First-principles data

Formula & Symmetry & Case & lab value & Theory & Remark & Result \\
\hline
intermetallic YPtZn₂Al & Imm2, no. 44 & - & - & DFT-r2SCAN & - & average atomic basin volume of yttrium from Bader analysis 15.7 Å3; average atomic basin volume of platinum from Bader analysis 28.8 Å3; average atomic basin volume of zinc from Bader analysis 18.0 Å3; average atomic basin volume of aluminum from Bader analysis 10.3 Å3 \\
monolayer InSe on W(100) & - & - & - & r2SCAN+rVV10 with HSE06 band edges & the sheet didn't stay whole; this method failed a lab check: a barrier's change between two contacts, against spectra & Schottky barrier Φn 1.01 eV; Schottky barrier Φp 1.402 eV \\
TiS₃ (titanium sulfide) & P2₁/m, no. 11 & hole carriers & - & HSE06+SOC & - & S (600 K, doping 1e+18 cm⁻³) 596 uV/K; S (600 K, doping 1e+19 cm⁻³) 398 uV/K; S (600 K, doping 1e+20 cm⁻³) 204 uV/K; S (600 K, doping 1e+21 cm⁻³) 87 uV/K \\
Ba₂LaTi₂O₇ (barium lanthanum titanium oxide) & I4/mmm, no. 139 & - & - & r2SCAN+U & metallic, and in good metals electrons carry most of the heat & B/G 2.01; speed of longitudinal sound waves 6.08 km/s; transverse wave speed cT 3.33 km/s; average acoustic velocity 3.71 km/s; characteristic Debye temperature Θ 458 K; lower limit of lattice thermal conductivity 1.2 W/(m·K) \\
In₂S₃(001)/SrTiO₃(100) stack & - & - & - & r2SCAN+rVV10 with HSE06 band edges & - & valence band step from SrTiO₃ to In₂S₃ 0.85 eV; conduction band step from SrTiO₃ to In₂S₃ -0.55 eV \\
C₁₂H₁₂CdI₂N₂ & C2/c, no. 15 & - & - & r2SCAN+rVV10 & - & energy above the convex hull 145 meV/atom; energy of cohesion 4.76 eV per atom; ρ 2.61 g/cm3; formation energy E_f calculated with spin–orbit coupling (SOC) -0.121 eV per atom \\
MnFeB₂ (manganese iron boride) & I4₁md, no. 109 & - & MnFeB2 (alloy, Pnma): saturation moment per atom 0.6816 μB (magnetometry) & DFT-r2SCAN & - & magnetic moment 0.98 μ_B/atom \\
intermetallic Zr₆PtGa & Pm3̄, no. 200 & - & - & DFT-r2SCAN & - & formation energy -0.47 eV per atom \\
AuCu3-type NpPd₃ & - & - & ordered moment 2 μB (for Np, neutron diffraction) & DFT-HSE06 & - & D(E) averaged from about 0.4 eV below to about 0.4 eV above EF 0.363 states/eV per atom; largest local magnetic moment (spin contribution) 3.136 μ_B \\
CeZnSbN & P4/nmm, no. 129 & - & - & DFT-r2SCAN & - & magnitude of the Sb quadrupole coupling constant 52.7 MHz; highest-frequency Sb NQR line 15.8 MHz; Vzz(N) 0.63 ×10²¹ V/m²; quadrupole asymmetry parameter for nitrogen 0.00; magnitude of the N quadrupole coupling constant 0.312 MHz; highest-frequency N NQR line 0.234 MHz \\
ZnAl₂O₄ spinel & Fd3̄m, no. 227 & - & - & an optimally tuned hybrid (PBE-based, with a spin-orbit correction) & - & calculated difference between the minimum direct gap and the fundamental gap with the optimally tuned hybrid functional 0.00 eV \\
Mg₂SnS (magnesium tin sulfide) & R3̄m, no. 166 & - & - & DFT-r2SCAN & - & unscreened Drude plasma energy 5.60 eV; minimum unscreened plasma energy over polarizations 0.43 eV; energy of the lowest plasmon mode 15.58 eV; interband transition threshold 1.30 eV; plasmonic FOM (−Re ε/Im ε) at 633 nm 0.24; solar absorptance of an opaque sample 45 % \\